DFT results

| compound | symmetry | theory | result | measured |
|---|---|---|---|---|
| RhAl | P3m1 | GGA-PBEsol | density 7.579 g/cm³; mean distance to the nearest neighbour 2.482 Å; lattice constant a 2.805 Å; lattice constant c 8.354 Å; mean distance from the Rh site to its 12 nearest neighbours 2.718 Å | RhAl (Pm-3m): density = 8.1 g/cm³ (X-ray) |
| ordered UGe$_{1.5}$Si$_{1.5}$ | Pmmm | r²SCAN | density 9.18 g/cm³; energy above competing phases 35 meV/atom; cohesive energy 4.85 eV/atom; states at Fermi level 0.60 per eV per atom | - |
| Hf$_{2}$TaC$_{3}$ | P$\bar{3}$m1 | r²SCAN | lowest optical phonon at the zone centre (negative if imaginary) 99.22 cm⁻¹ | - |
| Be$_{2}$MgCl$_{6}$ | Ccce | r²SCAN+rVV10 | net magnetic moment 0.00 μB/atom | - |
| SnCaLi$_{2}$ | Fm$\bar{3}$m | time-dependent r²SCAN | main peak of electron energy loss by TDDFT 12.4 eV | - |
| Mn$_{2}$NaRbP$_{2}$ | P4/nmm | r²SCAN | calculated band gap 0.98 eV | - |
| AlInAsP | Pmm2 | PBE0@PBE | calculated band gap 2.19 eV | - |
| A15 GaMo$_{3}$ | - | MACE-MPA-0 (machine-learned potential) | volume 15.4 Å³/atom | volume = 15.05 Å³/atom (45 K, diffraction) |
| rutile titanium dioxide | P4$_{2}$/mnm | GGA-PBE | mean electronic relative permittivity 7.924; long-wavelength refractive index (mean over directions) 2.815 | electronic permittivity = 7.3 (rutile, square of refractive index), refractive index = 2.75 (rutile, visible light) |
| AgMo$_{3}$ | Pm$\bar{3}$n | GGA-PBEsol | density 10.61 g/cm³; mean distance to the nearest neighbour 2.566 Å; lattice constant a 4.985 Å; mean distance from the Ag site to its 12 nearest neighbours 2.786 Å | - |
| BiMg$_{2}$BaSb | Cmcm | HSE | calculated band gap 0.81 eV | - |
| β-zirconium monosilicide | - | r²SCAN | density 5.62 g/cm³; energy above competing phases -103 meV/atom; cohesive energy 6.16 eV/atom; states at Fermi level 0.24 per eV per atom | ZrSi (orthorhombic): density = 5.66 g/cm³ |
| Ru2ZrGa | Fm-3m | GGA-PBEsol | density 10.01 g/cm³; states at Fermi level 0.93 per eV per atom | - |
| Ni$_{2}$Ga$_{3}$ | P$\bar{3}$m1 | DFT-LDA | density of states within about 0.2 eV of the Fermi level 0.269 states/eV per atom | - |
| AgLi$_{2}$Na$_{2}$Cl$_{5}$ | Immm | r²SCAN+rVV10 | volume 19.4 Å³/atom | - |
| Cs4Sb2I3Cl9 | P4mm | HSEsol | volume 34.9 Å³/atom | - |
| lutetium chromite | Pnma | r²SCAN+U | formation energy -3.19 eV/atom | - |
| LiLa2AsO6 | C2/m | HSE | calculated least direct gap 5.61 eV | - |
| La2GeCl2 | P-3m1 | GGA-PBE | formation energy -1.74 eV/atom | - |
| NbLi$_{3}$S$_{4}$ | P$\bar{4}$3m | r²SCAN+rVV10 | volume 26.9 Å³/atom | - |
| Cd$_{5}$Sb$_{2}$Br$_{4}$ | I$\bar{4}$ | r²SCAN+rVV10 | net magnetic moment 0.00 μB/atom | - |
| IrTl$_{2}$Cs$_{2}$O$_{4}$ | C2/m | r²SCAN+rVV10 | density 7.66 g/cm³; energy above competing phases 50 meV/atom; cohesive energy 3.88 eV/atom | - |
| InAg$_{6}$Mg | Fm$\bar{3}$m | r²SCAN | formation energy -0.08 eV/atom | - |
| calcium fluoride | Fm$\bar{3}$m | DFT-LDA | hole mass (harmonic mean over directions) 1.944 m_e | - |
| rhenium trioxide | P6/mmm | GGA-PBE | shear modulus 112 GPa; Young's modulus 279 GPa | ReO3 (cubic, Pm-3m): shear modulus = 110.4 GPa (300 K, Hill average from single-crystal elastic constants, ultrasonic pulse) |
| sodium zinc phosphate | Imma | r²SCAN | density 3.65 g/cm³; energy above competing phases 92 meV/atom; cohesive energy 4.65 eV/atom | - |
| IrCa$_{2}$H$_{5}$ | I4mm | r²SCAN | density 4.90 g/cm³; energy above competing phases -59 meV/atom; cohesive energy 3.59 eV/atom | IrCa2H5 (fluorite-type metal lattice, Fm-3m): density = 4.8 g/cm³ |
| ThYSbP | R3m | PBEsol, Reuss's bound at 300 K | Reuss bulk modulus at 300 K by PBEsol 86 GPa | - |
| PtWSi | Pnma | PET-OMAD-S (machine-learned potential) | shear modulus (Hill average) 77.19 GPa; Young's modulus (Hill average) 209.8 GPa | - |
| Ru Σ7(21-30) with B and Y | - | GGA-PBE | segregation energy -2.32 eV per solute; segregation energy of the least bound solute -1.32 eV; boundary expansion 1.14 Å | - |
| AgScP2S6 | P-31c | HSE | calculated least direct gap 3.06 eV | - |
| BiPbLa$_{6}$ | Fm$\bar{3}$m | r²SCAN | density 7.91 g/cm³; energy above competing phases 46 meV/atom; cohesive energy 4.14 eV/atom; states at Fermi level 1.31 per eV per atom | - |